Simulation summary

crystal  space group  system  observed  method  remark  result
ordered CdSe0.75S0.25  Pmn21  Se-on-Cd antisite, 2a site at x = 0, y = 0.83, z = 0.48, growth conditions giving the lowest defect formation energy  -  r2SCAN+rVV10 with HSE06 band edges  further charges may be stable  formation energy ΔEf with the Fermi level at the center of the bandgap 1.51 eV
aluminum tetraoxycarbide  Cmc21  vacancy on the O sublattice, Wyckoff position 4a (0, 0.2, 0.84)  -  HSE  -  double donor level (+2/+1) above Ev 2.00 eV; double donor level (+2/+1) below Ec 3.19 eV; donor level (+1/0) above Ev 2.18 eV; donor level (+1/0) below Ec 3.00 eV; acceptor level (0/-1) above Ev 5.14 eV; acceptor level (0/-1) below Ec 0.04 eV
C10H24AlNO  P-1  -  -  r2SCAN+rVV10  -  CBM effective mass 1.70 m_0
TbWB4  Pbam  -  -  r²SCAN  -  C44 220 GPa; C55 217 GPa; C66 220 GPa
CsLi2OsBr8  P-1  -  -  r2SCAN+rVV10  -  average Bader charge of Cs 0.86 e; average Bader charge of Li 0.89 e; average Bader charge of Os 1.26 e; average Bader charge of Br -0.49 e
Fr2AgCmCl6  Fm-3m  -  -  r2SCAN+rVV10  -  nearest-neighbour distance d(Cm–Cl) 2.68 Å; shortest Ag–Cl bond length 2.70 Å; shortest Fr–Cl bond length 3.81 Å
TaMn3  Fm-3m  -  -  r²SCAN  -  average volume per atom 15 Å³/atom
Sr3Ag2Sn4  C2/m  -  -  r²SCAN  -  PDOS(EF) of strontium 4d orbitals per eV per atom of Sr 0.55; PDOS(EF) of silver 4d orbitals per eV per atom of Ag 0.071; PDOS(EF) of tin 5s orbitals per eV per atom of Sn 0.022; PDOS(EF) of tin 5p orbitals per eV per atom of Sn 0.67
Ti3AlC  Pm-3m  -  bulk modulus = 140.4 GPa (powder)  r²SCAN  -  compression modulus 163 GPa
Pb3Bi2Te6  R-3m  -  -  r2SCAN+rVV10 shifted to the HSE06 gap  -  long-wavelength refractive index 4.87; ε∞ 23.7; refractive index at 589 nm 7.69; Δn (long-wavelength limit) 0.101; birefringence (λ = 589 nm) 1.239; E_onset (direct absorption, α = 1/μm) 1.21 eV
Na3Tl3SnCl8  R-3m  -  -  r2SCAN+rVV10  -  Tl 6s electron count per atom (filled states) 1.9; Tl 6s-band center vs. VBM (occupied states) -3.79 eV; Tl 6p electron count per atom (filled states) 0.8; Sn 5s electron count per atom (filled states) 1.9; Sn 5s-band center vs. VBM (occupied states) -4.43 eV; Sn 5p electron count per atom (filled states) 1.3
Rb3Na4Au4  Immm  -  -  r²SCAN  -  PDOS(EF) of gold 5d orbitals per eV per atom of Au 0.013
CoMn3O8  R-3m  temperature: 300 K  -  r2SCAN+U+rVV10  -  phononic part of the thermal conductivity 100 W m⁻¹ K⁻¹; lattice thermal conductivity without isotope scattering 100 W m⁻¹ K⁻¹; lattice thermal conductivity at a grain size of 100 nm 49 W m⁻¹ K⁻¹; phonon thermal diffusivity 38 mm²/s; CV 2.73 MJ/(m³ K); heat-capacity-weighted anharmonic phonon linewidth as a percentage of frequency 0.32
Ca3Si2O6(OH)2·2H2O  Cc  -  -  r²SCAN  -  frequency ω of the strongest infrared-active mode 2812 cm⁻¹; IR intensity of the most intense mode 3463 km/mol; total infrared absorption intensity 24411 km/mol; highest infrared-active longitudinal optical mode frequency 3469 cm⁻¹
AgV2(P2O7)2  P-1  -  -  r2SCAN+U  -  modulus of rigidity (G) 40.9 GPa; tensile modulus 105 GPa; Poisson's coefficient ν 0.28; density ρ 3.61 g cm⁻³; bulk modulus −V(∂P/∂V) 71.2 GPa; A^U 2.7
Sc2FeIr9  P4/mmm  -  -  r2SCAN + SOC  -  m_orb(Fe) for M ∥ c 0.050 μB
NaLi2AsI6  R3  -  -  r2SCAN+rVV10  -  electron effective mass in the ab plane 4.7 m_0; electron effective mass along [001] 2.2 m_0
Li4MgPtS4  P-1  no spin  -  HSEsol  -  theoretical minimum direct band gap 2.49 eV; density ρ 3.71 g cm⁻³
ordered NbW0.125Mo0.875O4  Fmm2  -  -  r2SCAN+U  -  net magnetization 0.0 Bohr magnetons per atom
Zn2Al2N2SO  Pm  -  -  GGA-PBEsol  doubtful  static εr 13
Cr3NbS8  R-3m  -  -  HSE  -  theoretical energy band gap 0.0 eV
C6H6AgNO3S  P21/c  substitutional F on the O site, Wyckoff position 4e at (0.11, 0.5, 0.76), chemical potentials fixed by the host's decomposition products  -  r2SCAN+rVV10 with HSE06 band edges  -  formation energy ΔEf with the Fermi level at the center of the bandgap 1.61 eV
C20H36Sn2  P-1  -  -  r2SCAN+rVV10  -  Sn 5s electron count per atom (filled states) 1.1; Sn 5s-band center vs. VBM (occupied states) -7.91 eV; Sn 5p electron count per atom (filled states) 1.8; C 2p electron count per atom (filled states) 3.3; C 2p-band center vs. VBM (occupied states) -5.67 eV; H 1s electron count per atom (filled states) 0.6
ordered CuSb0.5As0.5  Amm2  -  -  r²SCAN  -  Vzz at the Sb nucleus -27.0 ×10²¹ V/m²; asymmetry parameter of the electric field gradient at Sb 0.22; Sb quadrupolar coupling constant CQ (absolute value) 354 MHz; highest-frequency Sb NQR line 105 MHz; Vzz at the As nucleus -16.4 ×10²¹ V/m²; asymmetry parameter of the electric field gradient at As 0.07
Rb3CeAc2Se6  C2/m  -  -  r2SCAN+rVV10  -  formation energy relative to the convex hull 3 meV atom⁻¹; cohesive energy (E_coh) 4.62 eV/atom; density ρ 5.25 g cm⁻³; formation energy E_f calculated with spin–orbit coupling (SOC) -2.061 eV/atom
Sr16UTa6TcO24N8  P1  -  -  HSE  -  theoretical energy band gap 2.5 eV
SrIn2S4  Pnma  (010) surface  -  r2SCAN+rVV10  -  surface energy 0.8 J m-2
TiC (100)/1L-InSe contact  -  -  -  r2SCAN+rVV10  -  energy per unit area to separate the interface into unrelaxed slabs 0.361 J m-2; interlayer distance 3.21 Å; work function Φ of the contact 4.64 eV; E_vac(with sheet) − E_vac(without sheet) -0.0330 eV
CaGa2As2  P63/mmc  vacancy on the Ga sublattice, optimal growth conditions for forming the defect  -  r2SCAN with HSE06 band edges  further charges may be stable  formation energy E_f of the defect with charge -3 for a Fermi level at the top of the valence band 1.50 eV
AgCrSe2  P63/mmc  -  -  r²SCAN  -  Ag 4d electron count per atom (filled states) 9.8; Ag 4d-band center vs. VBM (occupied states) -4.04 eV; Cr 3d electron count per atom (filled states) 4.7; Cr 3d-band center vs. VBM (occupied states) -2.34 eV; Se 4p electron count per atom (filled states) 4.7; Se 4p-band center vs. VBM (occupied states) -3.10 eV
Si0.46875Ge0.46875Sn0.0625–Si1−xGex (x = 0.875) heterointerface, coherently strained to (001)-oriented Si0.5Ge0.5  -  -  -  HSE06 + SOC  -  conduction-band edge of Si0.125Ge0.875 above that of Si0.46875Ge0.46875Sn0.0625 0.184 eV; valence-band edge of Si0.46875Ge0.46875Sn0.0625 above that of Si0.125Ge0.875 -0.224 eV; theoretical band gap Eg of Si0.46875Ge0.46875Sn0.0625 0.817 eV; theoretical band gap Eg of Si0.125Ge0.875 0.777 eV
monoclinic zirconia  -  substitutional Mg on the Zr site, 1/8 substitution  -  r2SCAN+D3(BJ)  -  substitutional energy 7.9 eV